Experimental results

FeH12C2N2Cl5O (P212121, Z = 4, 293 K, diffraction) by measurement -> volume of the unit cell 1078 Å³
Cu9Al4 (Cu5Zn8 type, P-43m, 52 atoms per cell) by measurement -> volume of the unit cell 655.1 Å³